Formula & Symmetry & Functional & Remark & E$_{em}$(Mn²⁺) [eV] \\
\hline
Zn2(OH)3Cl & Pnma & a hybrid's calculation of manganese's light (HSE06 ΔSCF on r2SCAN+U's structure, scaled to measurement) & relaxed in a mixed state, so perhaps too high & 1.35 \\
orthopyroxene magnesium metagermanate & - & a hybrid's calculation of manganese's light (HSE06 ΔSCF on r2SCAN+U's structure, scaled to measurement) & - & 1.818 \\
orthorhombic MgBeSe$_{2}$ & Pna2$_{1}$, No. 33 & a hybrid's calculation of manganese's light (HSE06 ΔSCF on r2SCAN+U's structure, scaled to measurement) & - & 2.173 \\
monoclinic Na$_{3}$Mg$_{2}$SbO$_{6}$ & C2/m, No. 12 & a hybrid's calculation of manganese's light (HSE06 ΔSCF on r2SCAN+U's structure, scaled to measurement) & - & 1.587 \\